First-principles data

Crystal & Symmetry & System & measured & Method & Remark & Computed electronic band gap [eV] \\
\hline
orthorhombic CaTiO3 & Pnma & - & band gap 3.6 eV (orthorhombic) & HSE & - & 3.9 \\
Cd$_{5}$ZnOHS$_{5}$Cl & P2$_{1}$/m, no. 11 & - & - & HSE06+D3 & - & 2.5 \\
NaPO3 & I41/a & - & - & r²SCAN & - & 6.1 \\
K$_{3}$Na$_{3}$CoF$_{8}$ & R-3m, #166 & - & - & HSE & - & 5.0 \\
CdSn$_{2}$S$_{2}$Se & P3m1, no. 156 & in the Pb$_{2}$CdS$_{2}$Se lattice & - & GGA-PBEsol & doubtful: the gap is so narrow that the bands may be crossed or inverted & 0.1 \\
Cs2NaFeF6 & Fm-3m & - & - & r²SCAN & - & 2.9 \\
CuLuKS$_{3}$ & Cmcm, no. 63 & - & - & HSE & - & 0.3 \\
C$_{20}$H$_{13}$BrO$_{5}$ & P$\bar{1}$, no. 2 & - & - & HSE & - & 2.2 \\
C$_{12}$H$_{12}$N$_{8}$NiO & P$\bar{1}$, no. 2 & - & - & HSE & - & 5.2 \\
ZnSrTeO$_{5}$ & C2/c, no. 15 & - & - & r2SCANh & - & 3.5 \\
GaSnTlF$_{6}$ & P3, no. 143 & - & - & ωB97X & - & 10.0 \\
Al$_{2}$Zr$_{5}$Sb & I4/mcm, no. 140 & - & - & r²SCAN & - & 0.0 \\
Pd$_{2}$RbCs$_{3}$Te$_{4}$ & C2, no. 5 & - & - & DD-PBE0 & - & 1.4 \\
USrBa$_{2}$As$_{4}$ & P2/m, no. 10 & - & - & HSE & - & 0.0 \\
Ca2LaAuTe4 & P2/m & - & - & HSE & - & 0.6 \\
beta-quartz germanium(IV) oxide & - & - & GeO2 (rutile, P42/mnm): band gap 4.68 eV (10 K, optical absorption) & HSE & - & 5.3 \\
P$_{2}$Se & P2$_{1}$/m, no. 11 & ε$_{biax}$ = +1.5% in the (001) plane, all other strains zero & - & HSE06+D3(BJ) & - & 0.5 \\
CdGaBO4 & I-4 & - & - & HSE & - & 4.3 \\
Sc2GaTe & Cmcm & - & - & HSE & - & 0.0 \\
C2H4S2 & Pna21 & +1.5% shear strain between [010] and [100] & - & HSE06+D3 & doubtful: the cell may not be fully relaxed & 3.1 \\
Ge7Si & P-4m2 & -2.4% biaxial strain in the (001) plane & - & r²SCAN & - & 0.4 \\
cerium(III) nitride & Fm$\bar{3}$m, no. 225 & with r2SCAN cell and atomic positions & band gap 0 eV (a metal, no gap) & HISS & - & 0.4 \\
Mg$_{6}$W & Fm$\bar{3}$m, no. 225 & - & - & r2SCAN+SOC & - & 0.0 \\
Zn$_{4}$Cu$_{3}$Ir$_{2}$ & C2/m, no. 12 & - & - & r²SCAN & - & 0.0 \\
C$_{6}$H$_{8}$N$_{3}$O$_{5}$Re & P$\bar{1}$, no. 2 & at 4 GPa & - & DD-r2SCANH & - & 5.3 \\
zinc molybdenum oxide & P2$_{1}$/c, no. 14 & - & ZnMoO4 (wolframite, P2/c): band gap 3.22 eV & HSE & - & 4.8 \\
CrFeAc$_{2}$O$_{6}$ & P4/mmm, no. 123 & - & - & HSE & - & 3.4 \\
ZnRh & - & slab cut parallel to the (110) plane, thickness ≈ 10 Å, Au substituted for the outermost Rh & - & OFR2 & - & 0.0 \\
CaAl$_{2}$N$_{8}$H$_{16}$ & Pc, no. 7 & - & - & HSE & - & 4.8 \\
PdLi$_{2}$O$_{2}$ & Immm, no. 71 & - & - & B3PW91 & - & 3.4 \\
davemaoite (monocalcium silicate) & Pm$\bar{3}$m, no. 221 & - & - & HSE & - & 5.8 \\
PbSr$_{3}$O$_{4}$ & Pm$\bar{3}$m, no. 221 & - & - & r²SCAN & - & 1.8 \\